MgRuCoGe (space group F-43m) | HSE06 hybrid DFT (remark: doubtful: it includes the strain energy of another functional's geometry) | ΔEf: -0.2 eV per atom
SrCaMgAsSb (space group Cmc21) | PBEsol+D3 (remark: doubtful: it includes the strain energy of another functional's geometry) | ΔEf: -1.0 eV per atom
ZrTi5Pd6 (space group Cmmm) | r2SCAN meta-GGA | ΔEf: -0.5 eV per atom
Cu2NiSn (space group Fm-3m) | PET-OMATPES (a learned potential that was trained on r²SCAN), at its own relaxed structure and not DFT's | ΔEf: 0.1 eV per atom [lab value: Cu2NiSn (alloy, Fm-3m): formation enthalpy -56.39 kJ/mol, or -0.1461 eV/atom (298 K, tin solution drop calorimetry)]
KTiCd5 (space group Pmma), ISPIN = 1 | r2SCAN meta-GGA | ΔEf: 0.0 eV per atom
Ba2Sr2As2O (space group I4/mmm) | SevenNet-0 (machine-learned potential) | ΔEf: -1.7 eV per atom
Sc2Ni3Pt (space group R-3m) | r2SCAN meta-GGA | ΔEf: -0.7 eV per atom
Hg2Mg3Se3Te2 (space group Cm) | DFT (PBEsol) | ΔEf: -0.7 eV per atom
MgLuPdAg (space group F-43m) | WC (remark: doubtful: it includes the strain energy of another functional's geometry) | ΔEf: -0.6 eV per atom
A15 V3Ir (space group Pm-3n) | r²SCAN, corrected for spin-orbit coupling | ΔEf: -0.6 eV per atom
Ir2ZnGa (space group P4/mmm) | r2SCAN meta-GGA | ΔEf: -0.4 eV per atom
Mn4Co3 (space group R-3) | r2SCAN meta-GGA | ΔEf: -0.2 eV per atom
Sr2Pb4I11Br (space group Pm) | vdW-DF-C09 (remark: doubtful: it includes the strain energy of another functional's geometry) | ΔEf: -1.5 eV per atom
Rh3Ag2Sb (space group P-3m1) | SevenNet-l3i5 (machine-learned potential) | ΔEf: 0.0 eV per atom
Hf4AlC2N (space group P63mc) | r2SCAN meta-GGA | ΔEf: -1.1 eV per atom
Mg2HfN2 (space group P63mc) | r²SCAN+rVV10 | ΔEf: -1.3 eV per atom
CuInTe2 (space group R3m) | rev-vdW-DF2 (remark: doubtful: it includes the strain energy of another functional's geometry) | ΔEf: -0.2 eV per atom [lab value: CuInTe2 (I-42d): formation enthalpy -107.1 kJ/mol, or -0.2775 eV/atom]
Ta6C5 (space group C2/m) | vdW-DF3-opt2 | ΔEf: -0.7 eV per atom
Be2ClF7 (space group Ama2) | r²SCAN+rVV10 | ΔEf: -2.4 eV per atom
Pd3Pb (space group Pm-3m), at the r2SCAN geometry | RPA | ΔEf: -0.4 eV per atom [lab value: formation enthalpy -118 kJ/mol (by direct synthesis calorimetry)]
CsHgSnS3 (space group C2/m) | r²SCAN+rVV10 | ΔEf: -0.7 eV per atom
C4H10DyN3O12 (space group P-1) | r²SCAN+rVV10 | ΔEf: -1.0 eV per atom
FrHgPuSe3 (space group Cmcm) | r²SCAN+rVV10 | ΔEf: -1.3 eV per atom
Rh2Ir2Cu (space group P-3m1) | r2SCAN meta-GGA | ΔEf: 0.1 eV per atom